DFT results

tetragonal barium copper indium sulfide BaCu2InS4 [I-42m], neutral Ba vacancy, 32-atom simulation cell by EV93 (remark: doubtful: the average over energy may be far from the value at the Fermi level itself, and can even change the other way) => DOS near EF (about ±0.4 eV) 0.419 states/eV per atom
monoclinic rubidium silver sulfide RbAg3S2 [C2/m] by DFT (r2SCAN) => rms vibrational amplitude of S in the a direction at 298 K 0.133 Å, b-axis RMS displacement of S at 298 K 0.139 Å, root mean square atomic displacement (S, ∥ c, 298 K) 0.147 Å
monoclinic scandium selenide ScSe2 [C2/m], electron transport by HSE06+SOC => thermoelectric power (TEP) at 600 K with doping of 1e+18 per cubic centimetre -638 μV K⁻¹, thermoelectric power (TEP) at 600 K with doping of 1e+19 per cubic centimetre -440 μV K⁻¹, thermoelectric power (TEP) at 600 K with doping of 1e+20 per cubic centimetre -246 μV K⁻¹, thermoelectric power (TEP) at 600 K with doping of 1e+21 per cubic centimetre -82 μV K⁻¹
orthorhombic ordered InP0.2As0.8 [Imm2], under biaxial strain of +2.25% in the (100) plane, other dimensions fixed by DFT-PBEsol => E(ε) − E(0) 10.46 meV per atom, mean biaxial stress (tension positive) 2.841 GPa
orthorhombic niobium vanadium boride NbV2B4 [Immm] by DFT (r2SCAN) => worst-axis resistivity scaling figure of merit ρ0 × λ 11.8 ×10⁻¹⁶ Ω m²
tetragonal intermetallic NbPd6In [P4/mmm] by DFT (r2SCAN) => worst-axis resistivity scaling figure of merit ρ0 × λ 51.1 ×10⁻¹⁶ Ω m²
orthorhombic potassium aluminum sulfide KAlS3 [Cmc21] by DFT-PBEsol => lowest Γ-point phonon frequency excluding acoustic modes (imaginary reported as negative) -146.1 cm-1
Mo2SeS3 [P3m1] by Boltzmann equation in r2SCAN+rVV10 => relative coherence contribution to the lattice thermal conductivity at 300 K (BTE, r2SCAN) 0.07 %, anisotropy factor κ_lat(max)/κ_lat(min) at T = 300 K from the BTE with the r2SCAN meta-GGA 45.45, lowest directional κL at 300 K (r2SCAN, phonon BTE) 1.80 W/(m K), mean fractional phonon linewidth at T = 300 K from r²SCAN Boltzmann transport calculations 0.22 %, Tr(κL)/3 at 300 K from DFT (r2SCAN) and the Boltzmann transport equation 55.27 W/(m K)
tetragonal silver cadmium aluminum oxide AgCd2AlO4 [I-42m], Cd vacancy, μi fixed by the host's decomposition phases by r2SCAN with HSE06 band edges (remark: further charges may be stable) => formation energy (EF = Eg/2) 3.29 eV
ScMo2O7F [P2/c], holes by HSE06+SOC => thermoelectric power (TEP) at 900 K with doping of 1e+18 per cubic centimetre 784 μV K⁻¹, thermoelectric power (TEP) at 900 K with doping of 1e+19 per cubic centimetre 586 μV K⁻¹, thermoelectric power (TEP) at 900 K with doping of 1e+20 per cubic centimetre 389 μV K⁻¹, thermoelectric power (TEP) at 900 K with doping of 1e+21 per cubic centimetre 199 μV K⁻¹
monoclinic strontium lead magnesium chloride SrPb2MgCl8 [P2/m] by r2SCAN+rVV10 shifted to the HSE06 gap => static refractive index n(0) 1.87, high-frequency relative permittivity 3.49, real part of the complex refractive index at 589 nm 1.92, zero-frequency electronic birefringence Δn(0) 0.034, refractive-index anisotropy at 589 nm 0.037, νd 26
orthorhombic perovskite barium zirconium sulfide, using the r2SCAN-rVV10 relaxed structure by QSGW with the vertex => calculated E_gap 2.2 eV [experimental value: band gap 1.7 eV (distorted perovskite, powder, photoluminescence and diffuse reflectance)]